First-principles data

With HSE06 hybrid DFT, we obtain for orthorhombic Ba1 Nd2 Ni1 O5 (#71) (remark: 4f moments left out) a max. abs. magnetic moment per Ni atom (within atomic spheres) of 1.64 Bohr magnetons.
With HSE06 hybrid DFT, we obtain for CrB2O4 (C2/c) a max. abs. magnetic moment per Cr atom (within atomic spheres) of 3.16 Bohr magnetons.
Calculations on monoclinic Mn3 O16 P4 Ti1 (#6) with HSE06 hybrid DFT yield a max. abs. magnetic moment per Mn atom (within atomic spheres) of 4.08 Bohr magnetons.
Calculations on La2CoCrO6 (R-3) with HSE06 hybrid DFT yield a max. abs. magnetic moment per Cr atom (within atomic spheres) of 2.41 Bohr magnetons.
Calculations on Cs4PtP2 (R-3m) with HSE06 hybrid DFT yield a max. abs. magnetic moment per Pt atom (within atomic spheres) of 0.51 Bohr magnetons and a max. abs. magnetic moment per P atom (within atomic spheres) of 0.22 Bohr magnetons.
With HSE06 hybrid DFT, we obtain for monoclinic N3 Ti2 V2 (#12) a max. abs. magnetic moment per V atom (within atomic spheres) of 0.62 Bohr magnetons and a max. abs. magnetic moment per Ti atom (within atomic spheres) of 0.16 Bohr magnetons.
With HSE06 hybrid DFT, we obtain for triclinic Ir1 O12 P3 Ta1 (#1) a max. abs. magnetic moment per Ir atom (within atomic spheres) of 0.51 Bohr magnetons.
With HSE06 hybrid DFT, we obtain for MnI3 (C2/m) a max. abs. magnetic moment per Mn atom (within atomic spheres) of 4.39 Bohr magnetons and a max. abs. magnetic moment per I atom (within atomic spheres) of 0.14 Bohr magnetons.
With HSE06 hybrid DFT, we obtain for tetragonal Ag1 Mg2 Se4 Sn1 (#121) a max. abs. magnetic moment per Sn atom (within atomic spheres) of 0.15 Bohr magnetons and a max. abs. magnetic moment per Se atom (within atomic spheres) of 0.12 Bohr magnetons.
With HSE06 hybrid DFT, we obtain for trigonal K2 O8 P2 Pa1 (#147) a max. abs. magnetic moment per Pa atom (within atomic spheres) of 0.82 Bohr magnetons.
With HSE06 hybrid DFT, we obtain for cubic Ba2 Nb1 O6 Zn1 (#225) a max. abs. magnetic moment per O atom (within atomic spheres) of 0.16 Bohr magnetons.
With HSE06 hybrid DFT, we obtain for monoclinic Mn1 O4 P1 Rb1 (#4) a max. abs. magnetic moment per Mn atom (within atomic spheres) of 4.12 Bohr magnetons. As measured, it has an ordered moment of 4.21 μB (for Mn, 2 K, neutron powder diffraction).
With HSE06 hybrid DFT, we obtain for CaV2O4 (R3m) a max. abs. magnetic moment per V atom (within atomic spheres) of 1.53 Bohr magnetons. In experiments on CaV2O4 (monoclinic distorted CaFe2O4-type, P21/c), the ordered moment is 0.97 μB (single crystal, for V, 6 K, single-crystal neutron diffraction).
With HSE06 hybrid DFT, we obtain for monoclinic Br1 I2 O1 V1 (#12) a max. abs. magnetic moment per V atom (within atomic spheres) of 0.82 Bohr magnetons and a max. abs. magnetic moment per I atom (within atomic spheres) of 0.11 Bohr magnetons.
Calculations on tetragonal Br2 F1 Ga1 Mn1 (#123) with HSE06 hybrid DFT yield a max. abs. magnetic moment per Mn atom (within atomic spheres) of 4.06 Bohr magnetons.
Calculations on monoclinic F6 Ir1 Sr1 (#12) with HSE06 hybrid DFT yield a max. abs. magnetic moment per Ir atom (within atomic spheres) of 0.54 Bohr magnetons.
Calculations on orthorhombic As1 O4 Pd1 (#30) with HSE06 hybrid DFT yield a max. abs. magnetic moment per Pd atom (within atomic spheres) of 0.57 Bohr magnetons.
With HSE06 hybrid DFT, we obtain for rhombohedral Li2 O6 Os1 Ti1 (#146) a max. abs. magnetic moment per Os atom (within atomic spheres) of 0.84 Bohr magnetons and a max. abs. magnetic moment per O atom (within atomic spheres) of 0.10 Bohr magnetons.
Calculations on monoclinic Cs1 O7 P2 Ti1 (#14) with HSE06 hybrid DFT yield a max. abs. magnetic moment per Ti atom (within atomic spheres) of 0.72 Bohr magnetons.
Calculations on monoclinic Ni2 O6 Pb1 Tl2 (#12) with HSE06 hybrid DFT yield a max. abs. magnetic moment per Ni atom (within atomic spheres) of 1.65 Bohr magnetons, a max. abs. magnetic moment per O atom (within atomic spheres) of 0.14 Bohr magnetons and a max. abs. magnetic moment per Tl atom (within atomic spheres) of 0.13 Bohr magnetons.
With HSE06 hybrid DFT, we obtain for orthorhombic Cl8 Li1 Na4 V1 (#65) a max. abs. magnetic moment per V atom (within atomic spheres) of 1.77 Bohr magnetons.
Calculations on triclinic Co5 Li7 O12 (#2) with HSE06 hybrid DFT yield a max. abs. magnetic moment per Co atom (within atomic spheres) of 0.94 Bohr magnetons.
Calculations on tetragonal Cs1 Cu2 F7 K2 (#139) with HSE06 hybrid DFT yield a max. abs. magnetic moment per Cu atom (within atomic spheres) of 0.83 Bohr magnetons.
With HSE06 hybrid DFT, we obtain for trigonal Cr2 H1 Li14 N8 (#147) a max. abs. magnetic moment per Cr atom (within atomic spheres) of 0.77 Bohr magnetons.